When La2ThTe5 in #62 is calculated with r2SCAN meta-GGA, the atomic volume is 34.0 Å^3/atom.

When gallium ferrite in #12 is calculated with r²SCAN+U, the atomic volume is 10.8 Å^3/atom.

We ran r2SCAN meta-GGA on HgNi in #221 (-1.5% (001) biaxial strain) and found that its atomic volume is 15.0 Å^3/atom. As measured, unstrained HgNi (P4/mmm) has a volume of 13.99 Å³/atom (diffraction).

We ran r2SCAN meta-GGA on NaRhS2 in P-3m1 (+1% uniaxial strain along [11-20]) and found that its atomic volume is 17.9 Å^3/atom.

We ran r²SCAN+rVV10 on K3PmY2S6 in #12 and found that its atomic volume is 26.0 Å^3/atom.

We ran r²SCAN+D3(BJ) on WSnS2Se2 in #160 (P = 3 GPa) and found that its atomic volume is 20.2 Å^3/atom.

We ran HSE06 hybrid DFT on CaCo2SiP in #107 and found that its atomic volume is 13.9 Å^3/atom.

We ran OFR2 on RbK2Cu3P2 in #166 and found that its atomic volume is 23.0 Å^3/atom.

When NiPd5Si3 in #119 ([100] axis strained uniaxially by -1.5%) is calculated with r2SCAN meta-GGA, the atomic volume is 14.8 Å^3/atom.

When In6AlP5As2 in #160 is calculated with DFT (PBEsol), the atomic volume is 25.4 Å^3/atom.

When hexagonal La2O3 in P-3m1 (-1.5% uniaxial strain along [11-20]) is calculated with PET-OMAD-S (machine-learned potential) (remark: doubtful: it relaxed to a cell whose proportions differ from the given one's by over 8%), the atomic volume is 15.8 Å^3/atom. Experiment gives unstrained La2O3 (Ia-3) a volume of 18.62 Å³/atom (diffraction).

When Hg2Mg2S3Se in #25 is calculated with DFT (PBEsol), the atomic volume is 24.7 Å^3/atom.

We ran HSE12s on Sn2GeSi in #187 and found that its atomic volume is 27.8 Å^3/atom.

We ran HSE06 hybrid DFT on Rb3MnO4 in #121 and found that its atomic volume is 21.1 Å^3/atom.

When Ho13Cr5Sb6O42 in #12 is calculated with r²SCAN+U, the atomic volume is 12.1 Å^3/atom.

We ran r2SCAN meta-GGA on MnCuNi2Al4 in #123 and found that its atomic volume is 12.5 Å^3/atom.

We ran HSE06 hybrid DFT on beryllium diphosphide in #92 and found that its atomic volume is 16.3 Å^3/atom.

When Sc4FeIr3 in #139 is calculated with r2SCAN meta-GGA, the atomic volume is 16.6 Å^3/atom.

We ran N12 on Ba6SnO8 in #225 and found that its atomic volume is 20.4 Å^3/atom.

When mercury(I) sulfate in #13 is calculated with r²SCAN+D3(BJ), the atomic volume is 16.6 Å^3/atom. As measured, it has a volume of 16.61 Å³/atom (diffraction).

We ran DFT (PBEsol) on Ca2Pd4As3Sb in #115 and found that its atomic volume is 19.4 Å^3/atom.

We ran HSE06+D3(BJ) on Ir2RhP3I5Cl in #8 and found that its atomic volume is 23.6 Å^3/atom.

We ran PET-OMAD-S+D3(BJ) (machine-learned potential) on C5H8Se3 in #15 and found that its atomic volume is 11.6 Å^3/atom.

When Ti2MoAu in #225 is calculated with DFT (PBEsol), the atomic volume is 15.7 Å^3/atom.

When CsAuClF2 in #12 is calculated with r²SCAN+SOC, the atomic volume is 27.3 Å^3/atom.

We ran r2SCAN meta-GGA on WNiRhPt in I-4m2 and found that its atomic volume is 13.7 Å^3/atom.

We ran HISS+SOC on CdSn2Se2Te in P3m1 (+3% biaxial strain in the (0001) plane) and found that its atomic volume is 29.2 Å^3/atom.

When CoGaAl in Cmcm is calculated with r2SCAN meta-GGA, the atomic volume is 14.6 Å^3/atom.

We ran r2SCAN meta-GGA on Y3CoSn in P21/m and found that its atomic volume is 25.8 Å^3/atom.

When MgAlPSe in #160 is calculated with DFT (PBEsol), the atomic volume is 23.0 Å^3/atom.

When Zn2InSbO6 in R3 is calculated with r2SCAN meta-GGA, the atomic volume is 11.3 Å^3/atom.

When YBi2PuO8 in #12 is calculated with r2SCAN meta-GGA, the atomic volume is 16.2 Å^3/atom.